Q: What does r2SCAN shifted to the HSE06 gap with spin–orbit coupling give for α-BiB3O6 in C2?
A: The long-wavelength refractive index is 1.82, the electronic part of the relative permittivity (εel) is 3.32, the index of refraction at 589 nm is 1.86, the long-wavelength Δn is 0.135, the birefringence Δn at 589 nm is 0.146 and the Abbe coefficient is 35.
In the lab, it shows a refractive index of 1.7806 (at 589 nm, least principal value) and an electronic permittivity of 2.9 (monoclinic, single crystal, along b, 300 K, polarized IR reflectivity).

Q: What does PBEsol+DMFT give for RhPt2Zn in C2/m?
A: The maximum PM-phase persistent d-shell moment is 0.114 Bohr magnetons, the largest instantaneous d-shell moment m_inst is 1.240 Bohr magnetons and the quasiparticle mass renormalization is 1.097.

Q: What does r2SCAN+rVV10 give for Al2Te2Se in Imm2?
A: The VBM-referenced center of mass of the occupied Se 4p partial DOS is -2.02 eV.

Task: estimate the r²SCAN result for Al5C3N in P6_3mc.
Answer: largest component of the Pockels tensor 0.93 pm/V, max. electro-optic FOM (n³r) 16.9 pm/V and max. EO figure of merit n³r/εr (εr parallel to the field) 1.18 pm/V

Q: What does r2SCAN+rVV10 give for TbZn (111) (Pm-3m) deposited on Au (111) (Fm-3m)?
A: The ideal work of separation is 3.23 J m-2, the shortest distance across the interface is 2.62 angstrom and the work function of TbZn minus that of Au is -2.67 eV.

Q: What does r2SCAN with spin–orbit coupling give for n-type carriers in Cu4In3AlSe8 in P1 (remark: The undoped crystal's own electrons and holes change the coefficient by 10 μV/K or more up to 10¹⁸ per cm³ at 600 K and up to 10¹⁹ at 900 K, and the second set's often at heavier doping and lower temperature too. Those values hang on the gap, and on giving electrons and holes the same relaxation time. r2SCAN usually makes a gap too narrow. HSE06 gives these bands a gap of 1.01 eV)?
A: The thermoelectric power (TEP) at 300 K with doping of 1e+18 per cubic centimetre is -160 uV/K and the thermoelectric power (TEP) at 300 K with doping of 1e+19 per cubic centimetre is -56 uV/K.

Q: What does HSE06 with spin–orbit coupling give for the In0.625Ga0.375As0.875Sb0.125/Al0.1875Ga0.8125As0.625Sb0.375 interface, coherently strained to (001)-oriented InP?
A: The conduction band offset Ec(Al0.1875Ga0.8125As0.625Sb0.375) − Ec(In0.625Ga0.375As0.875Sb0.125) is 0.584 eV, the valence band offset Ev(In0.625Ga0.375As0.875Sb0.125) − Ev(Al0.1875Ga0.8125As0.625Sb0.375) is -0.038 eV, the theoretical energy gap of In0.625Ga0.375As0.875Sb0.125 is 0.347 eV and the theoretical energy gap of Al0.1875Ga0.8125As0.625Sb0.375 is 0.893 eV.

Task: estimate the r²SCAN result for Cd3CaO4 in Cmmm.
Answer: ΔHf -1.77 eV atom⁻¹

Task: estimate the HSE result for TmAgTe2 in P3m1 (remark: 4f levels left out).
Answer: theoretical Eg^dir 2.53 eV

Q: What does HSE06 with spin–orbit coupling give for Ba4VN4 in P-1?
A: The undoped electrical conductivity over relaxation time at 300 K is 0.0032 ×10¹⁸ per Ω m s, the undoped electrical conductivity over relaxation time at 600 K is 0.27 ×10¹⁸ per Ω m s and the undoped electrical conductivity over relaxation time at 900 K is 1.4 ×10¹⁸ per Ω m s.

Q: What does r2SCAN+rVV10 give for the (10-11) surface of Rb5CuSb2 in R-3m (atoms: as cut)?
A: The surface semi-local DFT ionization potential (IP) is 1.77 eV and the CBM depth below vacuum (semi-local functional) is 0.60 eV.

Task: estimate the r²SCAN result for Hf4AuAsO2 in P-6m2.
Answer: ΔHf -1.54 eV atom⁻¹

Task: estimate the GFN1-xTB (tight binding) result for AlGa3O6 in R3 (+2% biaxial strain in the (0001) plane).
Answer: strain energy per atom 7.507 meV/atom and mean in-plane stress σ∥ (positive = tensile) 5.668 GPa

Task: estimate the r2SCAN+rVV10 result for CaNb2O4 (010) (Pbcm) deposited on KAlF4 (102) (P4/mbm).
Answer: ideal work of separation 0.887 J m-2, shortest distance across the interface 2.34 angstrom and potential step due to the interface dipole 1.08 eV

Task: estimate the r²SCAN result for Sc4Ni3Ru in P4/mmm.
Answer: C11 207 GPa, C12 75.5 GPa, C13 95.2 GPa, C33 170 GPa, C44 52.9 GPa and C66 51.4 GPa

Task: estimate the r2SCAN+rVV10 result for TlBe2NpCl8 in R-3.
Answer: atomic volume 24.4 A^3/atom

Task: estimate the HSE result for Sr2Au2Sn in C2/m.
Answer: theoretical E_gap 0.00 eV

Task: estimate the r²SCAN result for Ba3Mg4In2 in C2/m.
Answer: color coordinate L* 75, CIELAB red-green coordinate a* 6, colour coordinate b* -2 and chroma in the CIE L*a*b* colour space 6

Q: What does r2SCAN+rVV10 with HSE06 band edges give for Sr2Nb5O9 (001) (P4/mmm)/KNbO3 (100) (Amm2) (remark: this method failed a lab check: a barrier's change between two metals on one substrate)?
A: The φBn is -0.00825 eV and the φBp is 3.30 eV.

Task: estimate the r²SCAN result for ZrPd2Au2 in C2/m.
Answer: avg. Im ε_inter for λ from 800 to 2500 nm 24

Q: What does r²SCAN give for CaPtCu4 in Cmmm?
A: The shear modulus of elasticity is 55 GPa and the elastic modulus is 144 GPa.

Task: estimate the GGA-PBEsol result for Cd4SnSe2Te3 in R3m.
Answer: ΔHf -0.35 eV atom⁻¹

Task: estimate the r2SCAN+rVV10 result for ZnGeSe2 in P3m1.
Answer: 1D u_rms(Zn) at 298 K 0.114 angstrom, 1D u_rms(Ge) at 298 K 0.119 angstrom and 1D u_rms(Se) at 298 K 0.104 angstrom

Task: estimate the r²SCAN result for Ca3Pd3Pt in Cmcm.
Answer: average QTAIM atomic volume of Ca 14.3 Å3, average QTAIM atomic volume of Pd 26.9 Å3 and average QTAIM atomic volume of Pt 28.6 Å3